Simulation summary

With HSE06+D3(BJ), we obtain for GaS (space group R-3m, rhombohedral) (remark: doubtful: it includes the strain energy of another functional's geometry) an energy of formation of -0.82 eV per atom. In the lab, GaS (P63/mmc) shows a formation enthalpy of -46.4 kcal/mol, or -1.01 eV/atom (298 K, combustion calorimetry). Calculations on AgAuS (space group Ima2, orthorhombic) (P1 configuration, 50% heteroatomic pairs) with r²SCAN+D3(BJ) yield an energy of formation of -0.07 eV per atom. Calculations on bcc Co with DFT (r2SCAN) yield an energy of formation of -0.01 eV per atom. Experiment gives Co (β, fcc, Fm-3m) a formation enthalpy of 0.11 kcal/mol (298 K, relative to hexagonal α-Co). With DFT (r2SCAN), we obtain for TiTaMoC₃ (space group Cmcm, orthorhombic) an energy of formation of -0.65 eV per atom. Calculations on Ti₅O₂ (space group C2/c, monoclinic) with DFT (r2SCAN) yield an energy of formation of -1.71 eV per atom. Calculations on Rb₂U₃RuO₁₂ (space group R-3m, rhombohedral) with DFT (r2SCAN) yield an energy of formation of -2.73 eV per atom. With SCAN, we obtain for TaPt (space group P4/nmm, tetragonal) (remark: doubtful: it includes the strain energy of another functional's geometry) an energy of formation of -0.75 eV per atom. With DFT (r2SCAN), we obtain for MgAg₂Au (space group P4/mmm, tetragonal) an energy of formation of -0.26 eV per atom. Calculations on LiPd₂Al₄ (space group Fd-3m, cubic) with DFT (r2SCAN) yield an energy of formation of -0.65 eV per atom. Calculations on RhO₂ (space group P-3m1, trigonal) with r²SCAN+rVV10 yield an energy of formation of -0.77 eV per atom. Experiment gives RhO2 (P42/mnm) a formation enthalpy of -244.9 kJ/mol, or -0.8462 eV/atom (powder, 298.15 K, solid-state EMF cell). With r²SCAN+rVV10, we obtain for Ag2Au3S3 (space group C2) an energy of formation of 0.01 eV per atom. With r²SCAN+rVV10, we obtain for K₂CeUS₄ (space group P2/m, monoclinic) an energy of formation of -1.96 eV per atom.